DFT results

We ran PBEsol on CsYSe2 (space group P-3m1) (remark: without LO-TO splitting) and found that its maximum zone-center phonon frequency (no LO-TO splitting) is 205 cm^-1.
We ran PBEsol on tetragonal AlB2P2As (space group I-4m2, tetragonal) (+3% biaxial strain in the (100) plane) (remark: without LO-TO splitting) and found that its maximum zone-center phonon frequency (no LO-TO splitting) is 663 cm^-1.
We ran MACE-MPA-0 (machine-learned potential) on tetragonal Zr2CoNiBi2 (space group P-4m2, tetragonal) (remark: without LO-TO splitting) and found that its maximum zone-center phonon frequency (no LO-TO splitting) is 236 cm^-1.
We ran r2SCAN+rVV10 on La2TeI2 (space group R-3m) (remark: without LO-TO splitting) and found that its maximum zone-center phonon frequency (no LO-TO splitting) is 165 cm^-1.
We ran r2SCAN on monoclinic CuCdGaS3 (space group Cm, monoclinic) (remark: without LO-TO splitting) and found that its maximum zone-center phonon frequency (no LO-TO splitting) is 372 cm^-1.
We ran PBEsol on tetragonal V5OsSi2 (space group P-4m2, tetragonal) (remark: without LO-TO splitting) and found that its maximum zone-center phonon frequency (no LO-TO splitting) is 392 cm^-1.
When rhombohedral Na2SiTeO6 (space group R3, rhombohedral) is calculated with PBEsol (remark: without LO-TO splitting), the maximum zone-center phonon frequency (no LO-TO splitting) is 716 cm^-1.
We ran HSE06 on tetragonal Ni2AuCd (space group P4/mmm, tetragonal) (remark: without LO-TO splitting) and found that its maximum zone-center phonon frequency (no LO-TO splitting) is 218 cm^-1.
We ran SevenNet-l3i5+D3(BJ) (machine-learned potential) on rhombohedral ordered Cd0.6Hg0.4S (space group R3m, rhombohedral) (-2% uniaxial strain along [0001]) (remark: without LO-TO splitting) and found that its maximum zone-center phonon frequency (no LO-TO splitting) is 288 cm^-1.
We ran r2SCAN on monoclinic Cr2VS4 (space group Cm, monoclinic) (remark: without LO-TO splitting) and found that its maximum zone-center phonon frequency (no LO-TO splitting) is 375 cm^-1.
We ran SevenNet-l3i5+D3(BJ) (machine-learned potential) on triclinic C16H22Br6F2N2Pb (space group P-1, triclinic) (remark: without LO-TO splitting) and found that its maximum zone-center phonon frequency (no LO-TO splitting) is 3146 cm^-1.
When monoclinic Sr2GeO4 (space group P2_1/m, monoclinic) is calculated with r2SCAN+D3(BJ)-ATM (remark: without LO-TO splitting), the maximum zone-center phonon frequency (no LO-TO splitting) is 752 cm^-1.
When cubic TiPt2In (space group Fm-3m, cubic) (on the lattice of TiNi2In) is calculated with GAM (remark: without LO-TO splitting), the maximum zone-center phonon frequency (no LO-TO splitting) is 260 cm^-1.
We ran r2SCAN on tetragonal BaSr3Ni4Si4 (space group I4mm, tetragonal) (remark: without LO-TO splitting) and found that its maximum zone-center phonon frequency (no LO-TO splitting) is 359 cm^-1.
We ran r2SCAN on Nd4B4O11F2 (space group C2/c) (remark: without LO-TO splitting) and found that its maximum zone-center phonon frequency (no LO-TO splitting) is 1383 cm^-1.
When tetragonal SbAsO4 (space group I4_1md, tetragonal) (on the lattice of RuAsO4) is calculated with PET-OMat-S (machine-learned potential) (remark: without LO-TO splitting), the maximum zone-center phonon frequency (no LO-TO splitting) is 875 cm^-1.
When La2PdSi3 (space group Pmm2) (+1% biaxial strain in the (001) plane) is calculated with PBEsol (remark: without LO-TO splitting), the maximum zone-center phonon frequency (no LO-TO splitting) is 405 cm^-1.
We ran PBEsol on monoclinic AuGeAs2 (space group C2/m, monoclinic) (+2% biaxial strain in the (100) plane) (remark: without LO-TO splitting) and found that its maximum zone-center phonon frequency (no LO-TO splitting) is 225 cm^-1.
We ran r2SCAN on orthorhombic InGa2AlSb4 (space group Amm2, orthorhombic) (-3% biaxial strain in the (100) plane, other dimensions held) (remark: without LO-TO splitting) and found that its maximum zone-center phonon frequency (no LO-TO splitting) is 337 cm^-1.
When α-BaAlF5 is calculated with r2SCAN (remark: without LO-TO splitting), the maximum zone-center phonon frequency (no LO-TO splitting) is 703 cm^-1.
We ran r2SCANh on tetragonal Cu2CdSiSe4 (space group I-42m, tetragonal) (remark: without LO-TO splitting) and found that its maximum zone-center phonon frequency (no LO-TO splitting) is 419 cm^-1.
When orthorhombic HfTaSi (space group Ima2, orthorhombic) is calculated with PET-OMat-S (machine-learned potential) (remark: without LO-TO splitting), the maximum zone-center phonon frequency (no LO-TO splitting) is 383 cm^-1.
When trigonal HfMoInN (space group P-3m1, trigonal) is calculated with MACE-MPA-0 (machine-learned potential) (remark: without LO-TO splitting), the maximum zone-center phonon frequency (no LO-TO splitting) is 378 cm^-1.
We ran r2SCAN on Rh2MgIn (space group P4/mmm) (remark: without LO-TO splitting) and found that its maximum zone-center phonon frequency (no LO-TO splitting) is 310 cm^-1.
We ran r2SCAN on tetragonal Rb2MnI5Br (space group I4mm, tetragonal) (remark: without LO-TO splitting) and found that its maximum zone-center phonon frequency (no LO-TO splitting) is 239 cm^-1.
We ran r2SCAN on orthorhombic Au6LiAg (space group Cmmm, orthorhombic) (-1.5% uniaxial strain along [010]) (remark: without LO-TO splitting) and found that its maximum zone-center phonon frequency (no LO-TO splitting) is 279 cm^-1.
When hexagonal CoCu7 (space group P-6m2, hexagonal) is calculated with EAM (force field) (remark: without LO-TO splitting), the maximum zone-center phonon frequency (no LO-TO splitting) is 271 cm^-1.
We ran Stillinger-Weber (force field) on trigonal HgZnSeTe (space group P3m1, trigonal) (remark: without LO-TO splitting) and found that its maximum zone-center phonon frequency (no LO-TO splitting) is 302 cm^-1.
When trigonal HgMg5S3Se3 (space group P3m1, trigonal) is calculated with r2SCAN (remark: without LO-TO splitting), the maximum zone-center phonon frequency (no LO-TO splitting) is 387 cm^-1.
When Cu3V2O8 (space group P21/c) is calculated with PBEsol+U (remark: without LO-TO splitting), the maximum zone-center phonon frequency (no LO-TO splitting) is 900 cm^-1.
When orthorhombic MgAl2O4 (space group Imma, orthorhombic) is calculated with PBEsol (remark: without LO-TO splitting), the maximum zone-center phonon frequency (no LO-TO splitting) is 749 cm^-1. Experimentally, MgAl2O4 (cubic spinel, Fd-3m) has a highest zone-centre phonon of 782 cm⁻¹ (single crystal, Raman spectroscopy).
When monoclinic Sb2RuTiO6 (space group C2/m, monoclinic) is calculated with PBEsol (remark: without LO-TO splitting), the maximum zone-center phonon frequency (no LO-TO splitting) is 741 cm^-1.